Simulation summary

* C15 TaV2 (Fd-3m): BLYP unit-cell edge length a 7.200 Å; vs measured: a = 7.16 Å (diffraction)
* Ga6AlAs5Sb2 (I-4m2), neutral vacant arsenic site (VAs) (site 3 of 3), 28-atom cell, from the pure elements: DFT-PBEsol formation energy 2.78 eV
* Mg2Nb2S7 (C2/m): r²SCAN+rVV10 (remark: doubtful: it includes the strain energy of another functional's geometry) formation energy from the elements -1.10 eV/atom
* Ag5Ge2O6 (P-31m): DFT-r2SCAN volume-normalized absorption cross section of a small nanosphere in water (400–700 nm) 9.9 μm²/μm³, volume-normalized absorption cross section of a small nanosphere in water (700–1350 nm) 11 μm²/μm³